Calculated properties

Calculations on a Nb$_{Hf}$ center in Ba$_{2}$HfSe$_{2}$S$_{2}$ (I4/mmm) (in the growth regime where the defect forms most readily) with r2SCAN+rVV10 with HSE06 band edges (remark: further charges may be stable) yield a formation energy with Fermi level at valence band top (charge +1) of -0.69 eV, a formation energy with Fermi level at valence band top (charge 0) of 0.17 eV and a formation energy with Fermi level at valence band top (charge -1) of 2.25 eV. Calculations on AgZnNiF$_{6}$ (C2/c) with r2SCAN+U shifted to the HSE06 gap yield a calculated onset above band gap of 0.18 eV, an onset of direct absorption at 10 per μm of 2.43 eV, a direct absorption at 589 nm of 0.00 per μm and an efficiency of an ideal solar cell 0.5 μm thick by direct absorption of 15.9 %. With DFT-r2SCAN, we obtain for Y3CuGeSe7 (P63) an electronic permittivity of 8.39, an ionic permittivity of 8.07, a refractive index of 2.90, a birefringence of 0.028, a reflectance below the gap of 0.237 and an electronic polarisability of 47.9 Å³ per formula unit. With SCAN, we obtain for CsInCl3 (I4/m) a calculated band gap of 2.34 eV. When it is measured, the optical gap is 3.0 eV (charge-ordered distorted double perovskite, 300 K, optical absorbance). With DFT-r2SCAN, we obtain for Zr$_{4}$CuSi (P4/mcc) a bulk modulus of 117 GPa. With DFT-r2SCAN, we obtain for Ac$_{2}$Zr$_{2}$O$_{7}$ (Fd$\bar{3}$m) a mean on site force constant (Ac) of 201 N/m, a mean on site force constant (Zr) of 303 N/m and a mean on site force constant (O) of 158 N/m. With r2SCAN+U, we obtain for Ruddlesden-Popper Sr$_{4}$Fe$_{3}$O$_{10}$ a density of 5.45 g/cm³, an energy above competing phases of -2 meV/atom and a states at Fermi level of 0.10 per eV per atom. Calculations on S on N's site next to Ti on Al's site in wurtzite AlN (P63mc) with PBE0 yield a binding energy (positive if they attract) (S_N(+1) + Ti_Al(+1) → S_N–Ti_Al(+2)) of -0.50 eV, a binding energy (positive if they attract) (S_N(+1) + Ti_Al(0) → S_N–Ti_Al(+1)) of 0.50 eV and a binding energy (positive if they attract) (S_N(+1) + Ti_Al(-1) → S_N–Ti_Al(0)) of 1.43 eV. Calculations on CsSmSe$_{2}$ (R$\bar{3}$m) with r2SCAN+rVV10 yield a field gradient Vzz (Cs) of -13.8 ×10²¹ V/m², a field gradient's asymmetry (Cs) of 0.00, a quadrupole coupling size (Cs) of 1.14 MHz, a highest NQR line (Cs) of 0.245 MHz, a field gradient Vzz (Se) of -0.168 ×10²¹ V/m² and a field gradient's asymmetry (Se) of 0.00. With r2SCAN+U, we obtain for Li$_{5}$NiSi$_{2}$O$_{8}$ (C2) an electron effective mass of 13.00 electron masses. With r2SCAN+rVV10, we obtain for La6OsI10 (P-1) a distance to the next conduction band of 0.25 eV. Calculations on β-tetrathiafulvalene (C$_{6}$H$_{4}$S$_{4}$) (at 2 gigapascals) with HSE06+D3(BJ) (remark: doubtful: the cell isn't fully relaxed) yield a volume of 12.5 Å³ per atom. Experimentally, C6H4S4 (P-1) at ambient pressure has a volume of 14.46 Å³/atom (100 K, diffraction). Calculations on Ga2Al3N3P2 (R3m) (at 7.5 GPa) with DFT-HSE06 yield a calculated band gap of 0.00 eV. Calculations on CsZnInBr$_{4}$Cl$_{2}$ (C2) with DFT (LDA) yield an electron effective mass of 0.52 electron masses. With r2SCAN+U+rVV10, we obtain for Cs$_{3}$MnCl$_{7}$ (P4/mbm) an electrons per atom (filled shells, Cs 5p) of 6.0, a band centre from the valence band top (filled shells, Cs 5p) of -6.22 eV, an electrons per atom (filled shells, Mn 3d) of 5.0, a band centre from the valence band top (filled shells, Mn 3d) of -4.20 eV, an electrons per atom (filled shells, Cl 3p) of 5.5 and a band centre from the valence band top (filled shells, Cl 3p) of -1.62 eV. With DFT-r2SCAN, we obtain for Tc2Al (I4/mmm) a plasma frequency of 4.96 eV, a rms Fermi velocity of 4.73 ×10⁵ m/s, a resistivity times mean free path of 10.7 ×10⁻¹⁶ Ω m², a lowest plasma frequency of 4.39 eV, a highest plasma frequency of 5.21 eV and a resistivity times mean free path along best axis of 9.84 ×10⁻¹⁶ Ω m². Calculations on Li$_{4}$PbMnO$_{6}$ (C2) with r2SCAN+U yield a bulk modulus of 94 GPa. Calculations on Hf7TiO16 (P1) with r2SCAN shifted to the HSE06 gap yield a refractive index at long wavelengths of 2.13, an electronic permittivity of 4.53, a refractive index at 589 nm of 2.17, a birefringence at long wavelengths of 0.062, a birefringence at 589 nm of 0.066 and a Abbe number of 41. Calculations on holes in AgBiP$_{2}$S$_{6}$ (P$\bar{1}$) with HSE06+SOC yield a Seebeck coefficient at 300 K (doping 1e+18 per cm³) of 616 μV/K, a Seebeck coefficient at 300 K (doping 1e+19 per cm³) of 417 μV/K, a Seebeck coefficient at 300 K (doping 1e+20 per cm³) of 220 μV/K and a Seebeck coefficient at 300 K (doping 1e+21 per cm³) of 53 μV/K. With DFT-r2SCAN, we obtain for WFeRhPt (I-4m2) a volume of 14.1 Å³ per atom. With HSEsol, we obtain for Na$_{2}$TlCl$_{5}$ (Cmcm) an electronic permittivity of 2.80, a lowest optical vibration at Γ of 16 cm⁻¹ and a highest vibration at Γ, with the longitudinal shift of 296 cm⁻¹. Calculations on TiZnIn$_{2}$ (P4/mmm) (cell parameters taken from ScZnIn$_{2}$) with DFT-HSE06 yield a calculated band gap of 0.00 eV. Calculations on a neutral Vac$_{Cd}$ center in TbCd$_{2}$ (P6/mmm) (Cd-rich limit) with DFT-r2SCAN yield a formation energy of 1.62 eV. With DFT-r2SCAN, we obtain for HfIr$_{3}$ (Pm$\bar{3}$m) a calculated band gap with spin-orbit coupling of 0.00 eV. Calculations on conduction electrons in Y$_{2}$Hf$_{2}$O$_{5}$S$_{2}$ (I4/mmm) with HSE06+SOC yield a Seebeck coefficient at 600 K (doping 1e+18 per cm³) of -534 μV/K, a Seebeck coefficient at 600 K (doping 1e+19 per cm³) of -336 μV/K, a Seebeck coefficient at 600 K (doping 1e+20 per cm³) of -142 μV/K and a Seebeck coefficient at 600 K (doping 1e+21 per cm³) of -54 μV/K. Calculations on Ca$_{2}$Cu$_{6}$Sb$_{5}$ (I4/mmm) with DFT-r2SCAN yield an interband ε2 (3 eV) of 16 and an interband ε2 (5 eV) of 7.2. Calculations on the 119Sn Mössbauer spectrum of YPdAuSn (F-43m) with DFT-r2SCAN yield an isomer shift against CaSnO3 or SnO2 (Sn) of 1.72 mm/s and a quadrupole splitting (Sn) of 0.00 mm/s. With DFT-r2SCAN, we obtain for Zn$_{2}$SnGeN$_{4}$ (I$\bar{4}$) (calculated at 600 K) a median free path (heat carriers) of 110 nm, a median speed (heat carriers) of 3.7 km/s and a median lifetime (heat carriers) of 27 ps. With DFT-r2SCAN, we obtain for Sr$_{3}$N$_{2}$ (C2/m) an electron effective mass of 0.26 electron masses. With DFT-r2SCAN, we obtain for La$_{5}$Sc$_{3}$ (Cmmm) (remark: metallic, and in good metals electrons carry most of the heat) a bulk over shear modulus of 1.81, a longitudinal sound speed of 3.21 km/s, a transverse sound speed of 1.81 km/s, a mean sound speed of 2.01 km/s, a Debye temperature of 189 K and a minimum lattice thermal conductivity of 0.38 W/(m K). With r2SCAN+rVV10, we obtain for RbErS$_{2}$ (R$\bar{3}$m) (remark: without LO-TO splitting) a highest zone-center phonon of 285 cm⁻¹. With DFT-r2SCAN, we obtain for Mg$_{5}$AgGa$_{2}$ (Pbam) a shear modulus of 18.9 GPa, a Young's modulus of 50.5 GPa, a Poisson ratio of 0.34, a density of 3.96 g/cm³, a hydrostatic bulk modulus of 52.4 GPa and a universal anisotropy index of 1.7.